Simulation summary

| crystal | symmetry | system | functional | remark | result | expt. |
|---|---|---|---|---|---|---|
| C-type Sc2O3 | - | - | revPBE+D3 | - | low-frequency dielectric constant 16.9 | static permittivity = 14 |
| LaSb5O12 | R-3m | interstitial H, in the growth that favours it most | r2SCAN with HSE06 band edges | - | formation energy (E_F = E_g/2) 0.42 eV | - |
| Zn4SeS3 | R3m | Li on Zn's site, site 3a at 0 0 0.75 | r2SCAN with HSE06 band edges | - | (0/1-) CTL above the VBM 0.13 eV; (0/1-) CTL below the CBM 2.59 eV | - |
| MgHg3Se4 | P-43m | self-trapped electron | r2SCAN+rVV10 | no self-trapped carrier was found | energy gain upon self-trapping 0.00 eV | - |